Calculated properties

| Formula | Space group | System | experimental value | Theory | Result |
|---|---|---|---|---|---|
| tetragonal RbSrBr2I | P4/mmm, tetragonal | - | - | GGA-PBEsol | electron effective mass 0.37 m₀ |
| TaV | Cmmm | 1 + 1 superlattice | - | r²SCAN | mean atomic volume 16.0 A^3/atom |
| tetragonal MgZn2S3 | I-4m2, tetragonal | - | - | GGA-PBEsol | signed birefringence (nε − nω) -0.034 |
| Y2AsPo5 | Amm2 | - | - | r²SCAN+rVV10, for the best-conducting or the mean polarisation | energy ħω_pl of the lowest plasma resonance (highest-conductivity or mean polarisation) 15.29 eV |
| AuSe2 | P-3m1 | - | - | r²SCAN+rVV10 | plasma frequency maximized over polarization directions 8.16 eV; mean plasma frequency ωp,∥ parallel to the layers 7.63 eV |
| D022 NbPd3 | I4/mmm, tetragonal | - | volume = 14.90 Å³/atom (diffraction) | GGA-PBEsol | mean atomic volume 14.9 A^3/atom |
| 2H-MoS2 | - | - | density = 5.06 g/cm³ (molybdenite) | r²SCAN+D4 | ρ 4.83 g/cm^3; decomposition energy ΔEd (compound minus competing phases) -252 meV/atom |
| hexagonal Be | P6_3/mmc, hexagonal | under an applied pressure of 10 GPa | Be (P63/mmc) at ambient pressure: band gap = 0 eV (a metal, no gap) | GGA-PBE | computed bandgap energy 0.00 eV |